At the vdW-DF2 level, baddeleyite-type HfO<sub>2</sub> (under an applied pressure of 6 GPa) shows a computed smallest direct gap of 4.108 eV. In experiments on HfO2 (monoclinic, P21/c) at ambient pressure, the smallest direct gap is 5.61 eV (powder, 300 K, diffuse reflectance).
At the hybrid DFT (HSE06) level, Sn<sub>2</sub>Al<sub>2</sub>AgLiSe<sub>8</sub> [#44] shows a computed smallest direct gap of 0.893 eV and a median of the energy distribution of optical transitions of 5.351 eV.
According to evGW0@r2SCAN, Ga2Al2As3Sb [R3m] (on the lattice of Ga2Al2P3Sb) has a computed smallest direct gap of 1.649 eV.
At the GW (G0W0 from HSE06) level, LiNa<sub>2</sub>Sb [#216] shows a computed smallest direct gap of 2.123 eV.
According to sX-LDA, AcCsSSe [#160] has a computed smallest direct gap of 3.232 eV.
At the hybrid DFT (HSE06) level, Al<sub>5</sub>InN<sub>6</sub> [#156] shows a computed smallest direct gap of 2.715 eV.
According to hybrid DFT (HSE06), Cd<sub>4</sub>SnSe<sub>5</sub> [#82] has a computed smallest direct gap of 2.095 eV.
At the WC level, α-quartz GeO2 [P3121] shows a computed smallest direct gap of 3.036 eV. Experiment gives it a band gap of 6.6 eV (hexagonal, quartz type).
At the B3LYP level, half-Heusler PdYSb [#216] shows a computed smallest direct gap of 1.755 eV.
At the HSE06+D3(BJ) level, Sn<sub>3</sub>S<sub>4</sub>Se<sub>2</sub> [#12] shows a computed smallest direct gap of 1.885 eV, an isotropic shear modulus μ (Hill approximation) of 25.80 GPa, an E<sub>VRH</sub> of 64.02 GPa and a Poisson's ratio ν<sub>H</sub> in the Hill approximation of 0.241.
According to GLLB-SC, CdBeGe<sub>2</sub>As<sub>4</sub> [#82] (uniaxial ε_[001] = +2%, ε<sub>⊥</sub> = 0) has a computed smallest direct gap of 0.579 eV.
At the GAM level, ordered CdBe<sub>2</sub>Se<sub>1.5</sub>Te<sub>1.5</sub> [#156] ((0001) plane strained biaxially by +2.4%, remaining dimensions unchanged) shows a computed smallest direct gap of 0.564 eV.